compound; symmetry; case; method; remark; result; measured
B1 calcium monotelluride; -; at 1 GPa; DFT-LDA; -; volume 29.6 Å^3/atom; CaTe (Fm-3m) at ambient pressure: volume = 31.93 Å³/atom (diffraction)
AlRh2Sc; P4/mmm; -; DFT-LDA; -; electronic density of states near the Fermi level (within about 0.4 eV) 0.214 states/eV per atom; -
MgTe3; P-42_1m; -; r²SCAN; doubtful; static εr 18.4; -
BPd; Pnma; -; WC; -; electronic density of states near the Fermi level (within about 0.2 eV) 0.379 states/eV per atom; -
tellurantimony (diantimony tritelluride); -; 2D form, 1 layer; PET-OMat-S+D3(BJ) (machine-learned potential); -; cleaving energy 0.38 J m⁻²; -
AsClO3Pb; R-3; -; r²SCAN; -; effective mass of electrons 0.52 m_0; -
Pt3Sn/Ru(0001) system at a strain of −1.5% and a temperature of 250 °C; -; -; VASP (RPBE); -; "minimum energy change for swapping with a second-layer atom 1.09 eV; adsorption energy of CO -0.388 eV; M–CO stretching frequency of atop CO 476 cm⁻¹; atop CO C-O stretch 2064 cm⁻¹"; -
NaNi3O6; C2/m; -; r²SCAN; the magnetic order is undecided; "largest atomic magnetic moment 0.81 μB; magnetic polarization J 0.00 T; E(lowest non-FM order) − E(FM) -1 meV per magnetic atom"; -
La2SnSe3; P-4m2; -; HSEsol; -; net spin moment 0.00 μ_B/atom; -
Ca2O4Ti; Pbca; -; GGA-PBEsol; -; static εr 62.0; -
CuGeSc; P-62m; -; GGA-PBEsol; -; "direction-averaged CLTE (PBEsol, full QHA, T = 300 K) 13.1 ppm/°C; fraction of the positive thermal expansion canceled by negative-Grüneisen modes at 300 K (PBEsol) 0.0 %"; -
ordered Sc0.5Al0.5N; P3m1; -4.5% biaxial strain in the (0001) plane; LAK; -; calculated band gap Eg 3.23 eV; -
ZnO (zinc monoxide); -; +2% biaxial strain in the (0001) plane, other dimensions held; r²SCAN; -; effective mass of electrons 0.18 m_0; unstrained ZnO (wurtzite, P63mc): electron mass = 0.28 m_e (isotropic)
Au5Cd4Na; P4/mmm; -; r2SCAN+rVV10, from the Fermi surface; -; ⟨ħω_p⟩ 7.42 eV; -
ScAs (scandium monoarsenide); Fm-3m; on the lattice of ScP; r²SCAN; -; "electron-phonon coupling constant λ 0.099; electronic MFP λe (T = 300 K) 36.31 nm"; -
NbON; P4/nmm; -; r2SCAN+rVV10; -; net spin moment 0.00 μ_B/atom; -